DFT results

DFT-r2SCAN predicts that orthorhombic barium zincate [Cmcm, #63] has an electron–LO-phonon coupling constant α$_{e}$ of 1.86, a polaron binding energy for electrons of 95 meV, an e⁻ polaron eff. mass of 0.51 mₑ and a mean energy of the longitudinal polar phonons of 50 meV.

PET-OMat-S (machine-learned potential) gives tetragonal Al$_{3}$NiCu$_{2}$ [P4/mmm, #123] an arithmetic mean of the Voigt and Reuss shear moduli of 41.60 GPa, an E$_{VRH}$ of 113.0 GPa, a second-order elastic constant C$_{11}$ of 148.5 GPa, a second-order elastic constant C$_{12}$ of 125.0 GPa, a second-order elastic constant C$_{13}$ of 122.9 GPa and a second-order elastic constant C$_{33}$ of 152.4 GPa.

DFT-r2SCAN gives orthorhombic Al$_{2}$Cs$_{2}$As$_{2}$O$_{7}$ [Imm2, #44] a m$_{e}$* of 0.99 mₑ.

DFT-r2SCAN gives tetragonal Al$_{4}$Au$_{3}$PdLa$_{2}$ [P-4m2, #115] a real dielectric function ε$_{1}$(633 nm) of -4.5 and an imaginary permittivity ε″ at 633 nm of 12.

DFT-HSE06 predicts that orthorhombic In$_{7}$CsS$_{9}$ [Pmmn, #59] has a calculated electronic band gap of 2.5 eV.

r2SCAN+rVV10 gives monoclinic magnesium indium sulfide [C2/m, #12] a mean atomic volume of 22 Å^3/atom. When MgIn2S4 (Fd-3m) is measured, the volume is 21.80 Å³/atom (diffraction).

DFT-r2SCAN predicts that tetragonal Al$_{2}$GeSe [I-42d, #122] (at 600 kelvin) has a κ$_{ph}$ of 10 W/m·K, a phonon thermal conductivity of the isotopically pure crystal of 10 W/m·K, a κ$_{L}$ at 100 nm grain size of 5.4 W/m·K, a phonon thermal diffusivity D$_{ph}$ of 6.0 mm²/s, a heat capacity at constant volume (C$_{v}$) of 1.70 MJ/(m³ K) and an anharmonic phonon linewidth as a percentage of phonon frequency (weighted by heat capacity) of 1.9.

r2SCAN+rVV10 gives La4CoPdI2 [P2/m] a main component V$_{zz}$ of the EFG tensor at Co of 11.8 ×10²¹ V/m², a quadrupole asymmetry parameter for cobalt of 0.06, a magnitude of C$_{Q}$(Co) of 120 MHz and a highest Co NQR frequency of 25.8 MHz.

DFT-r2SCAN gives orthorhombic Al$_{9}$Pd$_{3}$Ca$_{2}$ [Cmcm, #63] a bare Drude plasma energy of 3.21 eV, a lowest of the three principal unscreened plasma energies of 2.31 eV, a position of the lowest plasmon resonance of 15.66 eV, an absorptance averaged over the solar spectrum in the opaque limit of 44 %, a light transmittance τ$_{v}$ of a 10 nm layer of 14 % and a spectral extent of optical hyperbolicity of 0.00 eV.

SevenNet-0 (machine-learned potential) gives triclinic MnCuO$_{2}$ [P-1, #2] (under uniaxial strain of +1% in the [100] direction) an energy difference ΔE with respect to the unstrained lattice of 0.492 meV per atom and a uniaxial tensile stress (negative in compression) of 1.238 GPa.

DFT-r2SCAN predicts that rhombohedral TiMn$_{3}$Se$_{6}$ [R3, #146] has a u$_{rms}$ of Mn along c at 298 K of 0.108 Å, an rms vibrational amplitude of manganese in a direction perpendicular to c at 298 K of 0.104 Å, a u$_{rms}$ of Ti along c at 298 K of 0.114 Å, an rms vibrational amplitude of titanium in a direction perpendicular to c at 298 K of 0.117 Å, a u$_{rms}$ of Se along c at 298 K of 0.114 Å and an rms vibrational amplitude of selenium in a direction perpendicular to c at 298 K of 0.102 Å.

DFT-r2SCAN predicts that the Mössbauer hyperfine parameters of 99Ru in monoclinic Rh$_{4}$RuCr [C2/m, #12] has an isomer shift at Ru nuclei with respect to a metallic Ru absorber of -0.03 mm/s, an electric quadrupole interaction parameter eQV_zz for ruthenium of -0.18 mm/s, a main component V$_{zz}$ of the EFG tensor at Ru of -2.35 ×10²¹ V/m² and a quadrupole asymmetry parameter for ruthenium of 0.07.

DFT-HSE06 gives tetragonal AgRhCa$_{2}$N [P4/mmm, #123] a calculated electronic band gap of 0.0 eV.

r2SCAN+U gives monoclinic Mn$_{2}$Ge$_{3}$O$_{8}$ [C2/m, #12] (at 600 kelvin) a median mean free path of heat carriers of 20 nm, a median velocity of the phonons responsible for heat conduction of 4.0 km s⁻¹ and a τ$_{median}$ of heat-conducting phonons of 4.7 ps.

PBE0 gives $\mathrm{Ga_{Mg}}$–$\mathrm{N_{O}}$ in cubic magnesium oxide [Fm-3m, #225] a binding energy E$_{b}$ ($\mathrm{Ga_{Mg}}$[+] + $\mathrm{N_{O}}$[+] → ($\mathrm{Ga_{Mg}}$–$\mathrm{N_{O}}$)[2+], energy released on pairing) of -0.37 eV, a binding energy E$_{b}$ ($\mathrm{Ga_{Mg}}$[+] + $\mathrm{N_{O}}$[0] → ($\mathrm{Ga_{Mg}}$–$\mathrm{N_{O}}$)[+], energy released on pairing) of 0.32 eV, a binding energy E$_{b}$ ($\mathrm{Ga_{Mg}}$[+] + $\mathrm{N_{O}}$[-] → ($\mathrm{Ga_{Mg}}$–$\mathrm{N_{O}}$)[0], energy released on pairing) of 1.19 eV and a binding energy E$_{b}$ ($\mathrm{Ga_{Mg}}$[-] + $\mathrm{N_{O}}$[-] → ($\mathrm{Ga_{Mg}}$–$\mathrm{N_{O}}$)[2-], energy released on pairing) of -0.12 eV.

DFT-r2SCAN gives orthorhombic PtNiCrV [Pmmm, #47] a R at λ = 450 nm of 63 %, a R at λ = 550 nm of 62 %, a R at λ = 633 nm of 60 % and a R at λ = 650 nm of 59 %.

DFT-HSE06 gives alpha-manganese molybdate a calculated electronic band gap of 3.8 eV.

DFT-r2SCAN predicts that Sc3Cu4Zn2 [C2/m] has a main component V$_{zz}$ of the EFG tensor at Zn of 5.94 ×10²¹ V/m², a quadrupole asymmetry parameter for zinc of 0.10, a magnitude of C$_{Q}$(Zn) of 17.5 MHz and a highest Zn NQR frequency of 5.25 MHz.

r2SCAN+rVV10 predicts that tetragonal thorium nitride iodide [P4/nmm, #129] has a highest lattice vibrational frequency of 662 cm-1, a maximum ω$_{LO}$(Γ) of 619 cm-1, a first moment of the normalized phonon density of states of 225 cm-1, a Debye temperature Θ$_{D}$ based on the mean phonon frequency ⟨ω⟩ of 431 K, a largest gap in the phonon spectrum of 147 cm-1 and a ZPVE of 41.8 meV per atom.

DFT-r2SCAN predicts that monoclinic Nb$_{2}$Sm$_{4}$Na$_{2}$K$_{2}$O$_{13}$ [C2/c, #15] has a m$_{e}$* of 21.00 mₑ.

DFT-r2SCAN predicts that $\mathrm{V_{H}}$[0] in triclinic Ni$_{2}$Zr$_{4}$H$_{9}$ [P-1, #2] (2i site at (0.37, 0.62, 0.38), H-rich conditions) has an unrelaxed defect formation energy of 0.61 eV and a change in net magnetic moment of 0.0 Bohr magnetons.

r2SCAN+rVV10 gives monoclinic LaTl$_{2}$KBr$_{6}$ [P2$_{1}$/c, #14] a convex hull distance ΔE$_{hull}$ of 54 meV per atom, an atomisation energy per atom of 3.54 eV/atom, a D$_{calc}$ of 4.92 g/cm3 and a heat of formation with spin-orbit effects included of -1.633 eV/atom.

DFT-HSE06 predicts that $\mathrm{Ti_{Y}}$ in hexagonal Zn$_{3}$Cu$_{2}$Y [P6/mmm, #191] (1/6 substitution) has a substitution energy of 2.0 eV.

r2SCAN+rVV10 gives Pnma PtSi(100) on C2/c PrNbO4(010) (remark: this method failed a lab check: work of separation) an ideal work of separation of 1.06 J/m^2.

DFT-r2SCAN predicts that a (100)-oriented orthorhombic Sn$_{2}$Cu$_{2}$La$_{3}$ surface [Immm, #71] (t$_{film}$ = 4.4 Å) has a mean NN distance of 2.772 Å, a film thickness measured between the outermost atomic centers of 2.969 Å and a smallest interatomic separation of 2.517 Å.

HSE06 + spin-orbit coupling predicts that Cd2Sn2Sb3As [C2] has a S$_{undoped}$(300 K) with DOS scattering of -91 μV/K, a S$_{undoped}$(600 K) with DOS scattering of -54 μV/K and a S$_{undoped}$(900 K) with DOS scattering of -41 μV/K.

r2SCAN+U predicts that orthorhombic Np$_{2}$ClF$_{6}$ [Immm, #71] has a CIE 1976 lightness of 33, a CIELAB a* of -1, a b* coordinate in CIELAB colour space of -1 and a CIE 1976 a,b chroma of 1.

r2SCAN+rVV10 gives Al$_{4}$CO$_{4}$(110) covered by Cs(110) a minimum atom–atom distance between film and substrate of 2.77 Å and an interface dipole of -1.16 eV.

DFT-r2SCAN predicts that monoclinic Be$_{2}$Na$_{2}$F$_{7}$ [C2/m, #12] has a hole effective mass along b of 5.1 mₑ, a hole mass 3° off the ab-plane normal of 7.6 mₑ and a hole band mass in a direction inclined at 3° to [100] of 23 mₑ.

DFT-r2SCAN predicts that Ga2SiSe [I-42d] has a shear modulus of 38 GPa and an elastic modulus (E) of 95 GPa.

r2SCAN and r2SCAN+rVV10 gives orthorhombic CdMg$_{2}$SeS$_{2}$ [Cmc2$_{1}$, #36] a n$_{a}$ of 2.101, a n (E ∥ b) of 2.104 and a n$_{c}$ of 2.129.

DFT (LDA) gives Cd2HgZnS4 [P3m1] a m$_{e}$* of 0.08 mₑ.